- K2Zn2BiSb in P-6m2: r2SCAN+rVV10 formation energy -0.43 eV per atom
- monoclinic SnMgLa2Te6 in P21/c: r2SCAN+rVV10 formation energy -1.22 eV per atom
- monoclinic MnLi2I5 in Cm: r2SCAN+U+rVV10 formation energy -0.90 eV per atom
- monoclinic Ta2ThO7 in C2/m: r2SCAN+rVV10 formation energy -3.49 eV per atom
- Ag2CrO4 in Pnma: HSEsol formation energy -0.92 eV per atom; vs experiment: formation enthalpy -1.083 eV/atom (298 K, Barin's thermochemical tables)
- tetragonal MoTa2C2Si in I4mm: rev-vdW-DF2 (remark: doubtful: it includes the strain energy of another functional's geometry) formation energy -0.21 eV per atom
- tetragonal TiAmBa2O6 in P4/mmm: r2SCAN meta-GGA formation energy -3.19 eV per atom
- orthorhombic Rh2NiS2 in Ibam: r2SCAN meta-GGA formation energy -0.36 eV per atom
- hexagonal Pu3Tl5O12 in P-62m: r2SCAN meta-GGA formation energy -1.92 eV per atom
- monoclinic Nb4Gd3O3 in C2/m: r2SCAN meta-GGA formation energy -1.78 eV per atom
- orthorhombic GaGeF7 in C2221: r2SCAN+rVV10 formation energy -2.73 eV per atom
- tetragonal NiFe3 in P4/mmm: r2SCAN meta-GGA formation energy -0.04 eV per atom
- monoclinic VTiSr2O6 in C2/m: r2SCAN+U formation energy -3.20 eV per atom
- LaPdAuZn in R3m: r2SCAN meta-GGA formation energy -0.74 eV per atom
- Cs2RbI3 in P-3m1: HSE06 hybrid DFT formation energy -1.74 eV per atom
- orthorhombic TiBiO3Cl in Pnma: HSE06 hybrid DFT formation energy -2.07 eV per atom